DFT results

At the r²SCAN+SOC level, Na2Zn2O3 (space group P21/c) shows a undoped Seebeck coefficient with scattering by density of states (900 K) of -887 μV/K.
At the r2SCAN level, NaPt2S3 (space group P63mc) shows a calculated least direct gap of 1.51 eV and a calculated band gap with spin-orbit coupling of 1.38 eV.
According to rVV10, C2H12B2N2 (space group P2_1/c) (remark: doubtful) has a mean electron mass of 1.37 electron masses.
At the r2SCAN level, sulfur on the fluorine site in LuF3 (lutetium fluoride) (space group Pm-3m) (1 of 24 replaced) shows a net spin moment of the cell of 1 μB.
At the r2SCAN level, the (100) surface of A15 Ta3Au (space group Pm-3n) (ending in Ta over Ta2Au and, on the other side, ending in Ta2Au over Ta) shows a mean surface energy of 2.57 J/m² and a mean tensile surface stress averaged over directions of 3.0 N/m.
At the r²SCAN with HSE06 band edges level, a neodymium monovacancy in Bi2INdO4 (space group P4/mmm) shows a zero phonon line (electron capture at charge -2) of 1.46 eV, a relaxation energy (electron capture at charge -2) of 0.98 eV, a mean phonon energy (electron capture at charge -2) of 35 meV, a lower bound on the Huang Rhys factor (electron capture at charge -2) of 27.8 and a classical barrier to nonradiative capture (electron capture at charge -2) of 0.06 eV.
According to r²SCAN+D3(BJ), a (110)-oriented S5Sc6 surface (space group C2/m) (10.3 Å slab) has a calculated band gap of 0.0 eV.
At the HSE06+SOC level, n-type conduction in thortveitite-type indium germanate shows a Seebeck coefficient at 600 K (doping 1e+18 per cm³) of -420 μV/K, a Seebeck coefficient at 600 K (doping 1e+19 per cm³) of -229 μV/K and a Seebeck coefficient at 600 K (doping 1e+20 per cm³) of -78 μV/K.
At the r²SCAN+U level, CaCrLa2O6 (space group P-1) shows an elastic constant (C44) of 83.3 GPa, an elastic constant (C55) of 74.1 GPa, an elastic constant (C66) of 65.7 GPa, an elastic constant (C14) of 12.0 GPa, an elastic constant (C15) of -18.9 GPa and an elastic constant (C16) of 35.5 GPa.
According to HSE06, a selenium monovacancy in monoclinic indium monoselenide has a transition level above valence band (+2/0) of 0.71 eV and a transition level below conduction band (+2/0) of 0.86 eV.
According to r2SCAN, AuFePt2 (space group P4/mmm) has a magnetisation of 0.78 T and a spin polarisation at Fermi level of -35 %.
At the r²SCAN+rVV10 level, a (010)-oriented In2Se5Tl4 surface (space group Pna2_1) shows a surface energy of 0.4 J/m².
At the r2SCAN level, pyrochlore O7Pt2Tl2 shows an energy above hull of 0.0 meV/atom, a cohesive energy of 4.07 eV/atom, a density of 11.44 g/cm³ and a formation energy with spin-orbit coupling of -0.846 eV/atom.
At the r²SCAN with HSE06 band edges level, cobalt on the bismuth site in BaBiO6Sb (space group P-31c) (remark: further charges may be stable) shows a transition level above valence band (+1/0) of 1.15 eV, a transition level below conduction band (+1/0) of 2.21 eV, a transition level above valence band (0/-1) of 2.30 eV and a transition level below conduction band (0/-1) of 1.06 eV.
At the r2SCAN level, Ba3IrO6 (space group C2/m) shows a mean electron mass of 0.81 electron masses.
According to r2SCAN, Ga3IrSr4 (space group Pmm2) has a plasma frequency of 2.55 eV, a rms Fermi velocity of 3.52 ×10⁵ m/s, a resistivity times mean free path of 28.1 ×10⁻¹⁶ Ω m², a lowest plasma frequency of 2.04 eV, a highest plasma frequency of 3.01 eV and a resistivity times mean free path along best axis of 21.8 ×10⁻¹⁶ Ω m².
At the r²SCAN+rVV10 level, MnTe6Tl2Zr2 (space group C2/m) shows an electron density of states mass of 2.4 m_e, an effective density of conduction states at 300 K of 9.1e+19 per cm³, a distance to the next conduction band of its spin of 0.00 eV, a hole mass of 0.55 m_e, a hole density of states mass of 1.1 m_e and an effective density of valence states at 300 K of 3e+19 per cm³.
According to rVV10, a sheet of VPO5 (space group P4/nmm) (1 layer) has a cleavage energy of 0.4 J/m².
According to HSE06, CaH4Li2 (space group I4_1/amd) has a calculated least direct gap of 3.48 eV and a calculated band gap with spin-orbit coupling of 3.16 eV.
At the r2SCAN level, Ga10La2Zn (space group I4/mmm) shows an energy of formation of -0.4 eV per atom.
According to r2SCAN, RbLaSnBr6 (space group P312) (+2% biaxial strain in the (11-20) plane, other dimensions held) has an energy relative to the unstrained cell of 2.274 meV/atom and a mean in-plane stress, positive in tension of 0.415 GPa.
According to r2SCAN, Co82B18 glass (remark: a learned potential made the glass) has a density of 8.416 g/cm³, a mean coordination of 12.3, a mean bond length of 2.413 Å and a formation energy of 0.0540 eV/atom.
At the r2SCAN level, vaterite LuBO3 (space group C2/c) shows an energy of formation of -3.3 eV per atom.
According to LDA, cadmium on the zinc site in chalcopyrite zinc silicon arsenide (1 of 8 replaced) (remark: doubtful: it includes the strain energy of another functional's geometry) has a substitution energy of 0.4 eV.
According to r2SCAN, cubic Laves phase Co2Y (space group Fd-3m) has a plasma frequency of 3.10 eV, a rms Fermi velocity of 2.35 ×10⁵ m/s, a resistivity times mean free path of 15.7 ×10⁻¹⁶ Ω m² and a spin polarisation of current of 37 %.
At the r2SCAN level, Pd3PtGa4 (space group R3) shows a states at Fermi level with spin-orbit coupling of 0.24 per eV per atom.
According to r²SCAN+SOC, n-type conduction in ordered SrSe0.5S0.5 (space group P4/mmm) has a highest power factor over relaxation time (300 K) of 10 ×10¹⁰ W/(m K² s), a highest power factor over relaxation time (600 K) of 29 ×10¹⁰ W/(m K² s) and a highest power factor over relaxation time (900 K) of 52 ×10¹⁰ W/(m K² s).
According to r²SCAN+U, CuF6FrV (space group Imma) has an energy of formation of -2.8 eV per atom.
According to r2SCAN, Ag6AsO8Sb (space group P23) has a density of states within about 0.4 eV of the Fermi level of 0.321 states/eV per atom and a highest zone-centre vibration of the computed cell of 751.0 cm⁻¹.
At the r²SCAN+U level, Mg14NiO16Sr (space group Pmmm) shows an energy of formation of -2.8 eV per atom.
According to HSE06, a (001)-oriented Bi2Ca2O2S3 surface (space group C2/m) (half a layer of S termination above Bi, from the bulk band edges) has a surface ionization energy of 5.3 eV.
At the rVV10 level, SeO2 (selenium dioxide) (space group Pmc2_1) shows a volume of 15 Å³ per atom. In the lab, SeO2 (P42/mbc) shows a volume of 14.65 Å³/atom (173 K, diffraction).